compound; space group; system; functional; remark; result; expt.
Ce10S19; P42/n; -; HSE06; -; theoretical smallest direct band-gap energy E_g,dir 1.21 eV; -
BeZn8As6; P21; -; HSE06; -; theoretical smallest direct band-gap energy E_g,dir 0.67 eV; -
GdOAt; P4/nmm; -; HSE06; -; "theoretical smallest direct band-gap energy E_g,dir 3.87 eV; theoretical E_g (with SOC) 2.85 eV"; -
La(BF4)3; P63/m; -; HSE06; -; "theoretical smallest direct band-gap energy E_g,dir 9.29 eV; theoretical E_g (with SOC) 9.20 eV"; -
LiAl2PN4; I-42m; -; r2SCAN; -; theoretical smallest direct band-gap energy E_g,dir 4.42 eV; -
silicon(IV) oxide; P213; -; r2SCAN0; -; "theoretical smallest direct band-gap energy E_g,dir 8.67 eV; crystal density 2.22 g/cm3; decomposition energy (negative if stable) 8 meV atom⁻¹"; "SiO2 (P42/mnm): optical gap 8.75 eV (single crystal, 290 K, optical absorption threshold); SiO2 (amorphous, fused quartz fiber): density 2.2 g/cm³"
BaSb2Te4; Pnma; no spin; HSEsol; -; "theoretical smallest direct band-gap energy E_g,dir 0.70 eV; crystal density 6.19 g/cm3"; -
GaSnIrS2; Cm; -; r2SCAN; -; theoretical smallest direct band-gap energy E_g,dir 0.96 eV; -
TlU(AsO4)2; P-3m1; -; HSE06; -; theoretical smallest direct band-gap energy E_g,dir 3.64 eV; -
K2PdSe10; Pbam; -; r2SCAN0; -; theoretical smallest direct band-gap energy E_g,dir 2.65 eV; -
Ba3Sc2F12; P4/mbm; -; HSE06; -; "theoretical smallest direct band-gap energy E_g,dir 8.61 eV; theoretical E_g (with SOC) 8.60 eV"; -
C12H8Ag3N3O7; P-1; -; HSE06; -; "theoretical smallest direct band-gap energy E_g,dir 3.21 eV; theoretical E_g (with SOC) 3.15 eV"; -
Li3Ag5Si4P8; P1; -; r2SCAN; -; theoretical smallest direct band-gap energy E_g,dir 0.73 eV; -
KErP2S7; P21/c; -; HSE06; 4f levels left out; theoretical smallest direct band-gap energy E_g,dir 3.77 eV; -
KNiBr3; Pnma; -; HSE06; -; theoretical smallest direct band-gap energy E_g,dir 3.47 eV; -
RbAg2Cd2Cl7; I4/mmm; -; HSE06; -; "theoretical smallest direct band-gap energy E_g,dir 3.83 eV; theoretical E_g (with SOC) 2.24 eV"; -
Tl3NdSb2Se6; C2/m; -; r2SCAN+rVV10; 4f levels left out; "theoretical smallest direct band-gap energy E_g,dir 1.09 eV; theoretical E_g (with SOC) 0.75 eV; theoretical direct band gap with SOC 0.95 eV"; -
α-KErW; -; -; HSE06; 4f levels left out; "theoretical smallest direct band-gap energy E_g,dir 5.15 eV; theoretical E_g (with SOC) 5.07 eV; theoretical direct band gap with SOC 5.10 eV"; -
LiCm(CO3)2; C2/c; -; HSE06; -; "theoretical smallest direct band-gap energy E_g,dir 6.70 eV; theoretical E_g (with SOC) 5.88 eV"; -
KPmSe2; R-3m; -; HSE06; 4f levels left out; theoretical smallest direct band-gap energy E_g,dir 3.32 eV; -
tetragonal caesium azide; I4/mcm; -; r2SCANh; -; "theoretical smallest direct band-gap energy E_g,dir 5.41 eV; crystal density 3.33 g/cm3; decomposition energy (negative if stable) -10 meV atom⁻¹"; density 3.5 g/cm³ (approximate)
Rb3Sc(BO3)2; P-3m1; -; HSE06; -; "theoretical smallest direct band-gap energy E_g,dir 4.27 eV; theoretical E_g (with SOC) 4.27 eV"; -
K2SnCl4F2; C2/m; -; r2SCAN+rVV10; -; "theoretical smallest direct band-gap energy E_g,dir 3.80 eV; theoretical E_g (with SOC) 3.80 eV"; -
Ac2UNpN6; Fm-3m; -; HSE06; -; theoretical smallest direct band-gap energy E_g,dir 1.66 eV; -